Computed values

Crystal  Symmetry  Case  experiment  Method  Result
hexagonal WC  P-6m2  -  -  DFT (PBE)  density of states within about 0.2 eV of the Fermi energy 0.145 states/eV per atom; intraband plasma frequency ω_p (isotropic average) 3.129 eV; unscreened plasma energy in the basal plane 3.154 eV; ħω_p,c 3.079 eV; directionally averaged resistivity–mean free path product 26.72 10⁻¹⁶ Ω m²; resistivity–mean free path product in the basal plane 25.38 10⁻¹⁶ Ω m²
La3ThAs4  No. 221  -  -  phonons alone in PBEsol, at 300 K  300 K mean free path of conduction electrons 12.0 nm
Li5I2Br3  No. 36  -  -  r²SCAN+D4  ΔE_f -1.59 eV per atom
BaPb2BrF5  No. 129  -  -  DFT (r2SCAN)  density ρ 6.99 g cm⁻³; E_hull (compound itself excluded from the hull) -27 meV/atom; cohesive energy 4.39 eV per atom
Gd3CuS5  No. 36  -  -  DFT (PBE)  atomic volume 20.9 Å³/atom
Li4AgH3  No. 166  wavelength: 633, thickness: 10  -  DFT (r2SCAN)  a* value -3; yellowness (b*) 40; CIELAB chroma 40; fraction of incident solar radiation absorbed by a flat surface 47 %; visible light transmission (VLT) at 10 nm film thickness 85 %; bandwidth of hyperbolic dispersion 2.06 eV
Mn2Fe2Se5  No. 1  -  -  DFT (r2SCAN)  maximum magnetic moment on an individual atom 4.05 μB; saturation magnetic polarisation J_s 0.00 T; magnetic energy difference ΔE = E_other − E_FM (lowest-energy other order) -451 meV per magnetic atom
TiCu2Zn  No. 225  -  -  anisotropic Eliashberg theory in PBEsol  superconducting critical temperature T_c (anisotropic Migdal–Eliashberg) 0.0 K
ilmenite-type ZnTiO3  No. 148  -  band gap 3.06 eV  PBE0  calculated smallest direct gap 5.487 eV
RuBeGe  P4/nmm  -  -  DFT (r2SCAN)  atomic volume 12.7 Å³/atom
Rb3MgH5  I4/mcm  -  -  DFT (PBE)  density ρ 2.41 g cm⁻³; E_hull (compound itself excluded from the hull) 13 meV/atom; cohesive energy 1.89 eV per atom
EuCd2As2  No. 164  -  saturation moment per atom 1.4 μB (trigonal layered, 4 K, magnetometry)  DFT (r2SCAN)  net spin moment 1.40 μB per atom